Computed values

r2SCAN+rVV10 with HSE06 band edges gives As_P in hexagonal SrIn₂P₂ [P6₃/mmc, #194] (at the defect's most favorable μ limit) a defect formation enthalpy with the Fermi energy at midgap of 0.01 eV.

SCAN predicts that hexagonal KCdCO₃F [P-6m2, #187] (remark: doubtful) has a hole effective mass (harmonic mean over directions) of 5.947 m₀.

HSE06 predicts that neutral V_N in hexagonal Ti₃ZnN₂ [P6₃/mmc, #194] (supercell size: 48 atoms) has a near-Fermi-level density of states (DOS, window half-width ≈ 0.4 eV) of 0.403 states/eV per atom.

r²SCAN predicts that hexagonal Pt₂HfGa [P6₃/mmc, #194] has a bare plasma frequency ωpl of 4.40 eV, a √⟨v_F²⟩ of 5.28 ×10⁵ m/s, a ρ0 × λ of 15.7 ×10⁻¹⁶ Ω m², a minimum plasma energy ħω_p of 2.64 eV, a maximum plasma energy ħω_p of 5.05 eV and a figure of merit ρλ along the optimal transport axis of 12.4 ×10⁻¹⁶ Ω m².

r²SCAN gives orthorhombic TaNb₂ [Cmmm, #65] a spectral width of the indefinite-permittivity range of 0.00 eV and a mean interband ε″ (800–2500 nm) of 13.

r²SCAN predicts that the (100) monoclinic ScGaO₃ surface [C2/c, #15] (Ga-terminated, with O beneath) has an outward relaxation of surface Ga atoms relative to the slab center of -0.78 Å.

r²SCAN predicts that orthorhombic AuSn [Cmcm, #63] has a volume per atom of 22.1 Å³/atom. When AuSn (P63/mmc) is measured, the volume is 22.35 Å³/atom (diffraction).

r²SCAN predicts that orthorhombic HfPt₆Zn₅ [Cmmm, #65] has a volume per atom of 14.8 Å³/atom.

r²SCAN predicts that orthorhombic La₂SiO₄Te [Pbcm, #57] has an elastic constant C44 of 50.4 GPa, an elastic constant C55 of 45.7 GPa and an elastic constant C66 of 42.5 GPa.

r²SCAN gives orthorhombic Ca₃Ag₂Au₂ [Cmmm, #65] an Ag–Au nearest-neighbor distance of 2.83 Å, a minimum Au–Au interatomic distance of 2.83 Å, a Ca–Au nearest-neighbor distance of 2.97 Å and a Ca–Ag nearest-neighbor distance of 3.23 Å.

r²SCAN predicts that HfCrSi [Pnma] has a root-mean-square displacement of Hf along one axis at 298 K of 0.060 Å, a root-mean-square displacement of Cr along one axis at 298 K of 0.071 Å and a root-mean-square displacement of Si along one axis at 298 K of 0.068 Å.

r²SCAN gives monoclinic ordered K₀.₅Na₀.₅TlO [Cm, #8] an average K Bader charge of 0.79 e, an average Na Bader charge of 0.87 e, an average Tl Bader charge of 0.46 e and an average O Bader charge of -1.28 e.

PBEsol predicts that monoclinic Li₃SiF₇ [Cm, #8] has a calculated energy gap of 7.25 eV.

MS-PBEl predicts that hexagonal Mg₂ZnAl [P6₃/mmc, #194] (remark: doubtful: it includes the strain energy of another functional's geometry) has a formation energy per atom of 0.04 eV per atom.

DD-RSH-CAM predicts that KClO3 [I-43m] has a calculated energy gap of 9.73 eV. In the lab, KClO3 (P21/m) shows a band gap of 8.0 eV (reflection and photoemission yield spectra).

r²SCAN predicts that trigonal Tl₂NiPt₃Se₆ [P-3m1, #164] has a Ni–Se nearest-neighbor distance of 2.42 Å, a Pt–Se nearest-neighbor distance of 2.47 Å and a Tl–Pt nearest-neighbor distance of 2.99 Å.

r²SCAN gives the (11-20) rhombohedral ordered In₀.₄Al₀.₆P surface [R3m, #160] (t_film = 4.0 Å) a surface electron affinity χ of 3.59 eV.

r²SCAN predicts that orthorhombic ZnInRhO₄ [Imma, #74] has an rms vibrational amplitude of Rh in the a direction at 298 K of 0.052 Å, an rms vibrational amplitude of Rh in the b direction at 298 K of 0.058 Å, a √⟨u_c²⟩ of Rh at 298 K of 0.055 Å, an rms vibrational amplitude of O in the a direction at 298 K of 0.070 Å, an rms vibrational amplitude of O in the b direction at 298 K of 0.074 Å and a √⟨u_c²⟩ of O at 298 K of 0.073 Å.

r2SCAN+U predicts that Mg3Fe4V6O24 [P-1] has a total magnetic moment per atom of 0.00 Bohr magnetons per atom.

r2SCAN+rVV10 predicts that monoclinic SnGeO₃ [P2₁/c, #14] has a convex hull distance ΔE_hull of 128 meV/atom, a cohesive energy per atom of 4.83 eV per atom, a density of 4.53 g/cm3 and a heat of formation with spin-orbit effects included of -1.609 eV per atom.

PBEsol predicts that monoclinic SrSnS₂ [P2₁/m, #11] has a formation energy per atom of -1.32 eV per atom.

r2SCAN+rVV10 with HSE06 band edges predicts that interstitial H in Hg4BeSe5 [I-4] has an ε(+1/0) − Ev of 0.62 eV and an Ec − ε(+1/0) of 0.00 eV.

r²SCAN predicts that TiC(111)/4H-SiC(000-1) contact with interfacial O_C substitution (3.05·10¹⁴ at./cm²) (remark: a lone dopant may differ; an idealized interface; this method failed its lab check on Si and Ge) has an E(X_C, interior of 4H-SiC) − E(X, main interface site) of 3.02 eV, a ΔE for C-site substitution in atomic layer 5 of 4H-SiC, referenced to the main interface site of 3.03 eV, a ΔE for C-site substitution in atomic layer 3 of 4H-SiC, relative to the main interface site of 3.21 eV, a relative energy of the substitutional impurity on the C site in the 1st atomic layer of 4H-SiC (main interface site = 0) of 2.49 eV, an energy difference ΔE (C site in the 2nd TiC atomic plane minus main interfacial site) of 0.00 eV and an energy at the C site in bulk TiC relative to the main interface site of -1.10 eV.

r²SCAN predicts that monoclinic Na₂PbNpS₄ [P2/m, #10] has a convex hull distance ΔE_hull of 20 meV/atom, a cohesive energy per atom of 4.10 eV per atom, a density of 5.29 g/cm3 and a heat of formation with spin-orbit effects included of -1.418 eV per atom.

r²SCAN predicts that tetragonal ScCrAl₅ [P4/mmm, #123] has a Fermi-level DOS projected onto Sc 3d orbitals (per eV per Sc atom) of 0.40, a Fermi-level DOS projected onto Cr 3d orbitals (per eV per Cr atom) of 0.76 and a Fermi-level DOS projected onto Al 3p orbitals (per eV per Al atom) of 0.23.

r2SCAN+U, scaled to measurement predicts that post-perovskite CaSnO₃ has a r²SCAN+U emission energy Eem of Mn²⁺ of 1.92 eV.

r2SCAN+rVV10 with HSE06 band edges gives a rock-salt ThSe(100)/cubic Si(100) Schottky contact (remark: this method failed a lab check: a barrier's change between two metals on one substrate) an n-type SBH of 0.58 eV and a p-type SBH of 0.53 eV.

optB88-vdW predicts that tetragonal Rh₂PdAl [P4/mmm, #123] (using the Rh₂CuAl cell parameters) has a near-Fermi-level density of states (DOS, window half-width ≈ 0.2 eV) of 0.869 states/eV per atom and an average Fermi velocity of 3.155 10⁵ m/s.

r2SCAN+rVV10 predicts that tetragonal Zn₂O(CN₂) [P-4m2, #115] has a density of 4.20 g/cm3, a ΔE vs. competing phases of 12 meV/atom and a cohesive energy per atom of 4.57 eV per atom.

r²SCAN gives monoclinic Na₄Pu₃WN₈ [C2/m, #12] a calculated energy gap of 0.00 eV.

r²SCAN predicts that RbInHfF6 [P-31c] has a formation energy per atom of -3.35 eV per atom.

r2SCAN+rVV10 predicts that monoclinic C₂₆H₂₀CoN₁₀S₂ [C2/m, #12] has an effective mass of electrons of 19.00 m₀.